First-principles data

ZrTiN (Pmmn, #59) by r2SCAN -> mean Bader charge (Zr) 0.68 e, mean Bader charge (Ti) 1.29 e, mean Bader charge (N) -1.97 e
Ba$_2$N$_2$Te (C2/c, #15) by r²SCAN+rVV10 -> electron density of states mass 1.7 m_e, effective density of conduction states at 300 K 5.7e+19 per cm³, distance to the next conduction band of its spin 0.04 eV, hole mass 3.7 m_e, hole density of states mass 6.0 m_e, effective density of valence states at 300 K 3.7e+20 per cm³
LiPuN2 (I41/amd) by r2SCAN -> wavelength (dip in reflectance) 640 nm, reflectance (dip in reflectance) 25 %
CaCoRu$_2$B$_2$ (Cmmm, #65) by r2SCAN -> nearest neighbours (Co–B) 2.16 Å, nearest neighbours (Ru–B) 2.16 Å, nearest neighbours (Ca–B) 2.88 Å
KPuSnCl$_6$ (P4$_2$nm, #102) by r²SCAN+U -> field gradient Vzz (K) 0.64 ×10²¹ V/m², field gradient's asymmetry (K) 0.31, quadrupole coupling size (K) 0.940 MHz, highest NQR line (K) 0.477 MHz, field gradient Vzz (Sn) -1.67 ×10²¹ V/m², field gradient's asymmetry (Sn) 0.15
Sc$_5$RuAl$_2$ (Pbam, #55) by r2SCAN -> unscreened plasma energy of free electrons 2.32 eV, least unscreened plasma energy over polarisations 2.00 eV, lowest plasmon 13.71 eV, plasmonic quality −ε1/ε2 at 633 nm 0.06, sunlight absorbed by an opaque piece 44 %, daylight through a 10 nm film 26 %
AlSiSe (R$\bar{3}$m, #166) by r²SCAN and r²SCAN+rVV10 -> highest polar longitudinal frequency 459 cm-1
ZrInSn$_2$ (P4/mmm, #123) by HSE06 -> computed band gap 0.00 eV
TiMoSe4 (P2/m) by r²SCAN+rVV10 -> density of states within about 0.2 eV of the Fermi level 0.578 states/eV per atom
LaPO$_4$ (P2$_1$/c, #14) by GW (G₀W₀@r²SCAN) -> quasiparticle weight at valence top 0.79
Ag3BiCd2O6 (C2/m) by r2SCAN -> mean Bader basin volume (Ag) 22.4 Å³, mean Bader basin volume (Bi) 12.8 Å³, mean Bader basin volume (Cd) 14.5 Å³, mean Bader basin volume (O) 13.2 Å³
CrMnCoSi (F$\bar{4}$3m, #216) by r2SCAN -> shear modulus 105 GPa, Young's modulus 260 GPa, Poisson ratio 0.24, density 7.21 g/cm³, hydrostatic bulk modulus 164 GPa, universal anisotropy index 0.79
C14H10BrNS (P-1) by r²SCAN+rVV10 -> energy of formation 0.02 eV per atom
NpHfSe4 (Imma) by r²SCAN+rVV10 -> nearest neighbours (Hf–Se) 2.67 Å, nearest neighbours (Np–Se) 2.82 Å
Y$_4$AgTe$_2$Se (P2/m, #10) by r²SCAN+rVV10 -> resistivity times mean free path along worst axis 36.3 ×10⁻¹⁶ Ω m²
Ba2Ca2Rh (C2/m) by r²SCAN+rVV10 -> nearest neighbours (Ca–Rh) 2.80 Å, nearest neighbours (Ba–Rh) 2.87 Å
MoNi3 (Pmmn), +0.8% biaxial strain in the (001) plane by HSE06 -> computed band gap 0.00 eV
Rh$_4$Zn$_3$Sb (I4/mmm, #139) by r2SCAN -> volume 14.1 Å³ per atom
rock salt SnSe, geometry optimized from Pmmn by rev-vdW-DF2 -> bulk modulus 51 GPa [measured: SnSe (alpha-SnSe, GeS type, orthorhombic Pnma): bulk modulus = 31.1 GPa (synchrotron powder XRD in DAC)]
Ti$_4$VRu$_3$ (Pmmm, #47) by r2SCAN -> shear modulus 101 GPa, Young's modulus 258 GPa, Poisson ratio 0.28, density 7.70 g/cm³, hydrostatic bulk modulus 196 GPa, universal anisotropy index 0.20
chalcopyrite ZnGeSb2 (I-42d), interstitial Fe by the study of a defect (r²SCAN, against HSE06's band edges) -> defect's formation energy in mid-gap, under the growth that favours it 2.12 eV, interstitial's formation energy in mid-gap, from its element 2.02 eV
RaPo (Fm$\bar{3}$m, #225) by Slack's formula on r²SCAN's elastic constants -> lattice thermal conductivity at 300 K by Slack's formula 4.3 W/(m K)
Mn3Al10 (P63/mmc), Ni substituting for Al (12-fold site), 1 in 20 by PBEsol -> lattice constant a 7.392 Å, lattice constant c 7.776 Å, mean distance from the doped site to its 12 nearest neighbours 2.496 Å, change in volume per atom -0.918 %
AgCuZnSiTe$_4$ (I$\bar{4}$, #82) by r²SCAN+rVV10 -> elastic constant (C11) 73.2 GPa, elastic constant (C12) 45.2 GPa, elastic constant (C13) 46.1 GPa, elastic constant (C33) 73.1 GPa, elastic constant (C44) 29.1 GPa, elastic constant (C66) 28.2 GPa